RbNaAgSbSe4 (001) surface (I-4) | r2SCAN+rVV10 | surface energy per unit area: 0.34 J/m^2
ordered Sc0.2Ga0.8N (I-4m2) | DFT-PBEsol | minimum optical phonon frequency ω_min at the Γ point (imaginary modes negative): 101.3 cm-1
UWB4 (Cmmm), +2% biaxial strain in the (001) plane | DFT-PBEsol | a-axis length: 7.460 Å | lattice constant b: 9.513 Å | unit cell dimension c: 3.532 Å | mass density: 12.32 g/cc | average nearest-neighbor distance ⟨dNN⟩: 2.000 Å | minimum first-shell coordination distance d_min of U: 2.653 Å
HgIn2Te2Se2 (P1) | DFT-HSE06 | calculated band gap Eg: 1.25 eV
Mg3TeO6 (R-3), interstitial Te | r2SCAN with HSE06 band edges (remark: further charges may be stable) | charge-state transition level (+4/+3) referenced to the VBM: 2.86 eV | charge-state transition level (+4/+3) under the CBM: 2.24 eV | charge-state transition level (+3/+2) referenced to the VBM: 3.04 eV | charge-state transition level (+3/+2) under the CBM: 2.06 eV
Y2Ni4GeP3 (P-4m2) | DFT-r2SCAN | λ at the reflectance dip: 660 nm | reflectance at the local minimum of the reflection spectrum: 44 %
PdSiSe3 (C2/m) | r2SCAN+rVV10 | band gap pressure coefficient: -131 meV/GPa | calculated derivative of the band gap with respect to ln V: 2.82 eV | calculated rate of change of the minimum vertical gap with the natural logarithm of volume: 3.08 eV | bulk modulus B: 21.4 GPa
Sn2Te2Se (R-3m) | r2SCAN+rVV10 | L* value: 69 | CIELAB red-green coordinate a*: 13 | b* value: -3 | C*ab: 13
LaOBr (P4/nmm) | revPBE (remark: it relaxed far from the starting structure) | atomic volume: 31.0 Å^3/atom; vs lab value: volume 21.31 Å³/atom (diffraction)
TiRh8 (211) surface (I4/mmm) | DFT-r2SCAN | surface energy per unit area: 2.43 J/m^2
Mg2Sc2Cu (I4/mmm), -1.5% uniaxial strain along [100] | SevenNet-0 (machine-learned potential) | minimum optical phonon frequency ω_min at the Γ point (imaginary modes negative): 94.68 cm-1
Sc4HO2 (P-42m) | r2SCAN+rVV10 | atomic volume: 15.9 Å^3/atom
CuMgGe2O6 (C2/c) | r2SCAN+U | NN Ge–O separation: 1.70 Å | NN Cu–O separation: 1.95 Å | NN Mg–O separation: 1.99 Å
film of InGaZnO4(11-20) on ZnPtF6(01-12) | r2SCAN+rVV10 | W_sep: 0.644 J/m^2 | shortest distance across the interface: 1.89 Å | interfacial dipole: -1.68 eV
Ba5In2Bi (001) surface (I4/mcm), top layer half a plane of Bi, then 2 Ba | DFT-r2SCAN | mean of the two principal surface stresses (tension positive): -0.2 N/m
BaSc2(P2O7)2 (P-1) | DFT-r2SCAN | conduction-band effective mass: 10.00 m₀
Sr3SnN (C2/m) | r2SCAN+rVV10 | mean Bader atomic volume of strontium: 22.3 Å3 | mean Bader atomic volume of tin: 62.7 Å3 | mean Bader atomic volume of nitrogen: 19.6 Å3
NaLiCdO2 (C2/m), +2.25% biaxial strain in the (001) plane | DFT-HSE06 | atomic volume: 13.4 Å^3/atom
RbAgCu2Cl4 (I222) | HSEsol | calculated band gap Eg: 3.35 eV
SrLaAsTe (R3m), temp. 300 K | r2SCAN+rVV10 | frequency ω at which the normalized cumulative κL of 100 nm grains reaches 50%: 66 cm-1 | frequency ω at which the normalized cumulative κL of 100 nm grains reaches 90%: 108 cm-1
CoAs2O6 (P-31m) | PBEsol+DMFT at 600 K | share of a single magnetic ion species in the poorer gap edge's states by dynamical mean field theory (DMFT): 0.00 %
Cs2WBr2Cl4 (I4/mmm) | r2SCAN+U+rVV10 | antiferromagnetic transition temperature: 12 K | TMF: 16 K | paramagnetic Curie–Weiss temperature: -17 K | spin wave (SW) bandwidth WSW: 4.3 meV | speed of the fastest magnons: 3.4 km s⁻¹ | minimum spin-wave velocity: 2.3 km s⁻¹
Sr7Hf(BO3)6 (R-3), Al on Hf's site | DFT-HSE06 (remark: further charges may be stable) | charge-state transition level (0/−1) referenced to the VBM: 0.83 eV | charge-state transition level (0/−1) under the CBM: 5.30 eV
ErBi2O4I (P4/mmm) | DFT-r2SCAN | lattice vibrational free energy at 50 K: 45 meV per atom | lattice vibrational free energy at 100 K: 41 meV per atom | lattice vibrational free energy at 200 K: 24 meV per atom | lattice vibrational free energy at 298 K: -2 meV per atom | lattice vibrational free energy at 600 K: -122 meV per atom | lattice vibrational free energy at 1000 K: -338 meV per atom
NpZrO3 (Pmc21) | r2SCAN+U | electric field gradient (EFG) Vzz at zirconium nuclei: 7.10 ×10²¹ V/m² | electric field gradient asymmetry η at the zirconium nucleus: 0.28 | magnitude of the Zr quadrupole coupling constant: 30.2 MHz | highest Zr NQR frequency: 8.93 MHz
CrNiRh6 (P4/mmm) | DFT-r2SCAN | magnetic Curie temperature: 696 K | TMF: 851 K | paramagnetic Curie–Weiss temperature: 851 K | spin wave (SW) bandwidth WSW: 272 meV
GdNHBr (P63mc) | r2SCAN+rVV10 | ab-plane effective electron mass: 22 m₀
orthorhombic ZnSiN2 (010) surface (Pna21), top layer N, then ZnSi, from the bulk band edges | DFT-r2SCAN | surface electron affinity: 2.70 eV
Rb3Li2AgF9 (P-3m1) | DFT-r2SCAN | electronic density of states at the Fermi level N(EF): 0.43 per eV per atom
CuSbS3 (R-3), temp. 300 K | r2SCAN+rVV10 | frequency ω at which the normalized cumulative κL of 100 nm grains reaches 50%: 58 cm-1 | frequency ω at which the normalized cumulative κL of 100 nm grains reaches 90%: 123 cm-1
Na3Tl2RuO6 (C2/m) | DFT-r2SCAN | Tl 6s projected DOS at the Fermi level (states/eV per Tl atom): 0.036 | Tl 6p projected DOS at the Fermi level (states/eV per Tl atom): 0.042 | Ru 4d projected DOS at the Fermi level (states/eV per Ru atom): 1.64 | O 2p projected DOS at the Fermi level (states/eV per O atom): 0.11
Ag2BiF6 (Pmn21) | DFT-r2SCAN | calculated band gap Eg: 0.00 eV